PET-MAD-S 1.6 (machine-learned potential) run on monoclinic ScSeTe in Cm finished: volume = 24.4 Å³ per atom
r²SCAN+U run on orthorhombic BMnMoO4 in Pnma finished: volume = 10.5 Å³ per atom
r2SCAN run on tetragonal CaO4Y2 in I-42d finished: volume = 12.5 Å³ per atom
r2SCAN run on orthorhombic F3H2Na in Pnma finished: volume = 10.8 Å³ per atom
r2SCAN run on PtAl5 in P-3m1 finished: volume = 15.7 Å³ per atom
r2SCAN run on tetragonal AlN4PZn2 in I-4 finished: volume = 10.4 Å³ per atom
r²SCAN+D4 run on CePO4 in P21/c finished: volume = 12.5 Å³ per atom [measured: volume = 12.45 Å³/atom (diffraction)]
r²SCAN+rVV10 run on orthorhombic CdHg2STe2 in Cmc2_1 finished: volume = 31.2 Å³ per atom
PBEsol run on tetragonal AlAs8Ga3In4 in P-4m2, uniaxially strained by -1.5% along [110] finished: volume = 25.3 Å³ per atom
HSE12s run on orthorhombic CNVW3 in Imm2, ε_biax = -3% in the (010) plane finished: volume = 11.0 Å³ per atom
GAM run on cubic SeSnSr3 in Pm-3m finished: volume = 41.6 Å³ per atom
vdW-DF run on rhombohedral AsCl3 in R-3, at 1.5 GPa finished: volume = 28.6 Å³ per atom